Simulation summary

1. barium indium oxide (Pmm2): HSE06 calculated direct gap Eg^dir 2.33 eV, calculated band gap with SOC 1.53 eV [experiment: Ba2In2O5 (Ima2): optical gap 2.94 eV (at an unstated temperature, by diffuse reflectance spectroscopy, on a polycrystal)]
2. Ag₂ZnSnTe₄ (silver zinc tin telluride) (I4̄2m): HSE06 calculated direct gap Eg^dir 0.42 eV, calculated band gap with SOC 0.17 eV, calculated minimum direct band gap with spin-orbit coupling 0.17 eV